DFT results

RbBiCuCl6 (C2); r2SCAN+rVV10 shifted to the HSE06 gap; calculated onset above band gap: 0.09 eV; onset of direct absorption at 10 per μm: 4.54 eV; direct absorption at 589 nm: 0.00 per μm; efficiency of an ideal solar cell 0.5 μm thick by direct absorption: 5.9 %
MgAl2GeN4 (Pmn21); G0W0 from r2SCAN; calculated band gap by G0W0: 5.48 eV
Sr6GeO8 (Fm-3m); r²SCAN; highest phonon frequency: 516 cm-1; highest longitudinal phonon frequency at gamma: 516 cm-1; mean phonon frequency: 258 cm-1; Debye temperature of the mean phonon frequency: 495 K; widest phonon gap: 0 cm-1; zero point energy: 48.0 meV/atom
L10 FePt (P4/mmm); PBE+D3; spin moment of Fe: 2.94 μB; spin moment of Pt: 0.00 μB; vs lab value: ordered moment = 2.8 μB (for Fe, by neutron diffraction, on a bulk sample)
Sc6HfAl (P4/mmm); r²SCAN; states at the Fermi level: 1.01 per eV per atom
chalcopyrite AgTlSe2 (I-42d); AM05 (remark: without LO-TO splitting); highest zone-center phonon: 176 cm⁻¹
C10H8N4O3S (P2_1); r2SCAN+rVV10; field gradient Vzz (S): -3.12 ×10²¹ V/m²; field gradient's asymmetry (S): 0.94; quadrupole coupling size (S): 5.23 MHz; highest NQR line (S): 2.97 MHz
FeC2N2S2 (C2/m), +1.5% uniaxial strain along [100], other dimensions held; r²SCAN (remark: not the ground state); magnetic moment: 0.57 μB per atom